Simulation summary

BeAg2SnTe4 (space group I-42m) was studied in r2SCAN, where its lowest optical phonon at the zone centre (negative if imaginary) equals 37.99 cm⁻¹.
Within r2SCAN, orthorhombic scandium aluminum telluride Sc5Al2Te2 (space group Cmce) is found to have a formation energy of -0.84 eV/atom.
Within r2SCAN-L, tetragonal barium vanadium lead oxide BaV2PbO6 (space group P4/mmm) is found to have a net magnetic moment of 0.20 μB/atom.
Within r2SCAN, monoclinic Mg-Zn-In compound Mg3Zn2In2 (space group C2/m) (remark: metallic, and in good metals electrons carry most of the heat) is found to have a bulk over shear modulus of 2.14, a longitudinal sound speed of 4.02 km/s, a transverse sound speed of 2.16 km/s, a mean sound speed of 2.41 km/s, a Debye temperature of 261 K and a minimum lattice thermal conductivity of 0.61 W/(m K).
triclinic Cu3H2Mo2O10 (space group P-1) was studied in Boltzmann equation in the hybrid HSE06, where its mean width of the phonons, as a share of their frequency, in HSE06 at 300 K equals 4.5 %.
BiInSe (space group Pnma) (temperature: 300) was studied in Boltzmann equation in r2SCAN+rVV10, where its mean lattice thermal conductivity at 300 K by the Boltzmann equation in r2SCAN equals 3.13 W/(m K), its lattice thermal conductivity in its worst direction at 300 K by the Boltzmann equation in r2SCAN equals 1.56 W/(m K), its ratio of the best direction's lattice thermal conductivity to the worst's at 300 K by the Boltzmann equation in r2SCAN equals 3.44, its mean width of the phonons, as a share of their frequency, at 300 K by the Boltzmann equation in r2SCAN equals 0.98 % and its share of the lattice thermal conductivity that is tunnelling between modes at 300 K by the Boltzmann equation in r2SCAN equals 1.39 %.
Within HSE06, orthorhombic cadmium zinc oxide Cd3ZnO4 (space group Pmn21) is found to have a computed least direct gap of 1.30 eV, a computed band gap with spin-orbit coupling of 1.29 eV and a computed least direct gap with spin-orbit coupling of 1.29 eV. Measurements on Cd3ZnO4 (alloy, Fm-3m) find an optical gap of 2.8 eV.
tetragonal hafnium ruthenium zinc germanide HfRu4Zn2Ge (space group P4/mmm) was studied in AM05, where its formation energy equals -0.29 eV/atom.
Within rev-vdW-DF2, trigonal GeIn2O5Sn (space group P3m1) is found to have a median energy of the optical transitions of 3.242 eV.
Within r2SCAN+rVV10, triclinic C8H10Cd2N4O10S (space group P-1) is found to have a volume of 10.5 Å³/atom.
RbMgInCl6 (space group P312) was studied in r2SCAN+rVV10, where its nearest neighbours (Mg–Cl) equals 2.50 Å, its nearest neighbours (In–Cl) equals 2.53 Å and its nearest neighbours (Rb–Cl) equals 3.24 Å.
Within r2SCAN, monoclinic I2O8U (space group P21/c) is found to have a nearest neighbours (I–O) of 1.79 Å and a nearest neighbours (U–O) of 1.79 Å.
LaCoSn5 (space group P4/mmm) was studied in r2SCAN, where its states at the Fermi level equals 0.41 per eV per atom.
Within r2SCAN, monoclinic Y-Sc-Au compound YScAu4 (space group C2/m) is found to have a volume of 19.6 Å³/atom.
V_Zr in triclinic hafnium zirconium oxide Hf7ZrO16 (space group P-1) was studied in HSE06 (remark: further charges may be stable), where its transition level above valence band (+1/0) equals 0.63 eV, its transition level below conduction band (+1/0) equals 4.96 eV, its transition level above valence band (0/-4) equals 1.95 eV and its transition level below conduction band (0/-4) equals 3.63 eV.
Within r2SCAN+rVV10, trigonal Na-Li-Ac-Bi compound NaLi2AcBi2 (space group P-3m1) (remark: without LO-TO splitting) is found to have a highest zone-center phonon frequency of 319 cm-1.
Within WC, tetragonal cesium potassium hydride CsK3H4 (space group I4/mmm) is found to have a computed band gap of 2.44 eV.
Within r2SCAN, triclinic Zr-Pd-Bi compound ZrPd8Bi2 (space group P-1) is found to have a mean Bader charge (Zr) of 1.74 e, a mean Bader charge (Pd) of -0.34 e and a mean Bader charge (Bi) of 0.49 e.
Within r2SCAN + SOC, electrons in CaAu2SnS4 (space group I222) is found to have a highest power factor over relaxation time (300 K) of 3.2 ×10¹⁰ W/(m K² s), a highest power factor over relaxation time (600 K) of 7.8 ×10¹⁰ W/(m K² s) and a highest power factor over relaxation time (900 K) of 12 ×10¹⁰ W/(m K² s).
Ge5S3Te2 (space group C2/m) was studied in HSE06, where its computed smallest direct gap equals 0.630 eV.
Within r2SCAN, the Mössbauer hyperfine parameters of 193Ir in orthorhombic La-Ir-Pt-Zn compound La2IrPtZn4 (space group Amm2) is found to have an isomer shift against Ir metal (Ir) of 1.17 mm/s.
Within r2SCAN, Lu substituting for Ag in Ag2CO3 (space group P21/m) (8.33% Lu) is found to have a lattice constant a of 3.197 Å, a lattice constant b of 9.759 Å, a lattice constant c of 5.131 Å, a mean distance from the doped site to its 3 nearest neighbours of 2.132 Å and a change in volume per atom of 5.613 %.
Within r2SCAN, hexagonal La2O3 (space group P-3m1) (for T = 300 K) is found to have a cubic forces at classical thermal displacements percent of harmonic of 15, a four phonon percent of heat carrying phonons scattering of 16 and a tunnelling percent of conductivity of 7.
Within r2SCANh, orthorhombic Cu2GeS2Se2Zn (space group Pmn21) is found to have a volume of 20.1 Å³/atom.